DFT results

According to r²SCAN, TiBeBN in P-3m1 has a volume of 8 Å³/atom.

According to r²SCAN, Gd2HgSe4 in I-42d has a density of 6.84 g/cm³, an energy above competing phases of 46 meV/atom and a cohesive energy of 4.22 eV/atom.

At the r²SCAN level, Na2LiSbS4 in I-42m shows a density of 2.88 g/cm³, an energy above competing phases of 33 meV/atom and a cohesive energy of 3.19 eV/atom.

In the lab, HfO2 (phase not stated) shows a static permittivity of 25 (bulk value). According to PBE, t-HfO2 has a static dielectric constant of 135.

At the r²SCAN level, MnNiIn in P6_3/mmc shows a net magnetic moment of 1.4 μB/atom.

At the r²SCAN level, Cu5BSe4 in I-42m shows a density of 6.47 g/cm³, an energy above competing phases of 164 meV/atom and a cohesive energy of 3.61 eV/atom.

According to PBEsol+DMFT at 600 K with a fixed double counting, VFe2 in I4/mmm (double counting: fixed, kelvin: 600) has a magnetic ions' share of the states at the poorer edge of the gap by DMFT, taken as 0 if there is no gap or a wide band sets it of 0.0 %.

According to PBE+D3(BJ), an isolated sheet of InGaSe2 in P6_3mc (1L) has a cleavage energy of 0.3 J/m2.

At the PBE level, Nb3In in Pm-3n shows a density of states within about 0.2 eV of the Fermi level of 1.574 states/eV per atom.

As measured, unstrained Ti2CGe (P63/mmc) has a band gap of 0 eV (a metal, no gap). At the PBEsol level, Ti2CGe MAX phase in P63/mmc (+1.5% uniaxial strain along [0001], other dimensions held) shows a calculated band gap of 0.0 eV.

At the PBEsol level, NbCoCuAl in P4mm shows a bulk modulus of 181 GPa.

At the PBE level, LiVCl3 in P6_3/mmc shows a formation energy of -1.4 eV/atom.

According to r²SCAN, Nb2CSi in P-6m2 (remark: without LO-TO splitting) has a highest zone-center phonon frequency of 618 cm-1.

According to PBEsol+D3(BJ), cubic BP (-0.5% uniaxial deformation along [110]) has an energy relative to the unstrained cell of 0.384 meV/atom and a uniaxial stress, positive in tension of -1.992 GPa.

According to HSE06, KBeAs in C2/m has a calculated band gap of 2.1 eV.

As measured, ZnO (P63mc) has a thermal conductivity of 60 W/(m K) (300 K), a thermal conductivity of 60 W/(m K) (wurtzite, in the basal plane) and a thermal conductivity of 54 W/(m K) (single crystal, along c, 300 K). According to PBEsol, ZnO has a lowest optical phonon at the zone centre (negative if imaginary) of 87.43 cm⁻¹, a mean lattice thermal conductivity at 300 K of 47.13 W/(m K), a lattice thermal conductivity across the c axis at 300 K of 44.66 W/(m K), a lattice thermal conductivity along the c axis at 300 K of 52.07 W/(m K) and a mean lattice thermal conductivity at 300 K with a single isotope of each element of 52.29 W/(m K).

At the r²SCAN level, LuVS4 in I4_1/amd shows a formation energy of -1.4 eV/atom.

According to PBEsol, BaBe2N2 in I4/mcm (keeping the SrBe2N2 lattice) has a hole mass (harmonic mean over directions) of 1.267 m_e.

According to r²SCAN, Mg5Ga3 in P63/mcm has a volume of 20 Å³/atom.

According to r²SCAN, K2Nb2WO9 in P2_1/m has a formation energy of -2.6 eV/atom.

According to PET-MAD, by classical dynamics, NaLiBa2F6 in P2_1/c (element: Li, temperature: 600, vacancies: 2) (remark: an upper limit) has a log10 of Li's tracer diffusion coefficient (or its upper limit) at 600 K with 2% of its sites empty, in dynamics under a universal potential of -7.49 cm²/s and a log10 of Li's ionic conductivity (or its upper limit) at 600 K with 2% of its sites empty, in dynamics under a universal potential of -3.17 S/cm.

At the r²SCAN+rVV10 level, CsTaCl6 in C2/c shows a density of 3.88 g/cm³ and a cohesive energy of 4.05 eV/atom.

According to PBEsol+DMFT at 600 K with a fixed double counting, Ni2CoSe2 in C2 (double counting: fixed, kelvin: 600) has a magnetic ions' share of the states at the poorer edge of the gap by DMFT, taken as 0 if there is no gap or a wide band sets it of 0.0 %.

At the r²SCAN level, Tl2CdThSe4 in P2/m shows an electronic permittivity of 8.23, a lowest optical vibration at Γ of 22 cm⁻¹ and a top vibration frequency of 195 cm⁻¹.